Computed values

crystal	space group	case	functional	atomic volume [Å³/atom]	observed
RbInIBr	Pnma	-	HSE06+D3	38.8	-
BaNi2Sb2Zr	R3m, no. 160	-	r2SCAN meta-GGA	23.7	-
Hg6S2SeTe3	C2/m	-	r2SCAN meta-GGA	25.2	-
EuHf4La3O14	R-3m, no. 166	-	r2SCAN meta-GGA	14.0	-
MgCdS2	P-4m2	-	HSE06 hybrid DFT	24.0	-
Cu2S3Sn	Fdd2, no. 43	-	DFT (PBEsol)	19.5	Cu2S3Sn (Cc): volume = 20.06 Å³/atom (293 K, diffraction)
NbTe2	Fmm2, no. 42	-	r2SCAN+rVV10	28.1	NbTe2 (C2/m): volume = 26.20 Å³/atom (diffraction)
Si6Ta5Ti5	Amm2, no. 38	-	r2SCAN meta-GGA	15.3	-
Zr2AgGa3	Cm	-	r2SCAN meta-GGA	17.9	-
Ag3NbNiO5	P1, no. 1	-	r2SCAN+U	13.4	-
AsBi2NZn6	Fm-3m, no. 225	-	MACE-MPA-0 (machine-learned potential)	19.2	-
Au6K4S5	P-62c, no. 190	-	r2SCAN+rVV10	25.8	volume = 26.39 Å³/atom (diffraction)
Cd3CsLiO4	Cm, no. 8	-	HSE06 hybrid DFT	16.1	-
Sn2Ge2SeTe3	Pm	-1.6% uniaxial strain along [010]	r2SCAN+rVV10	29.1	-
C11H11NO3S2	P-1, no. 2	-	r2SCAN+rVV10	10.1	-
SrLaPd2Sb2	P-3m1	-	HSE06 hybrid DFT	26.4	-
ordered Al0.25Ga0.75Te	Pm-3m, no. 221	-	DFT (PBEsol)	24.2	-
Ge2Sc	I41/amd, no. 141	-	r2SCAN meta-GGA	18.4	-
Au6ZnSb	C2/m	-	r2SCAN meta-GGA	18.5	-
C14H12MnNO3	P-1, no. 2	-	r2SCAN+rVV10	9.8	-
TlHgScCl6	P-31c	-	r2SCAN+rVV10	29.1	-
Au2BaIn2	I4/mmm, no. 139	-	SOGGA	25.0	Au2BaIn2 (Pnma): volume = 25.51 Å³/atom (293 K, diffraction)
Ba3La	P-6m2	-	r2SCAN meta-GGA	57.2	-
In5SbSe9	P31m, no. 157	-	SCAN+rVV10	26.3	-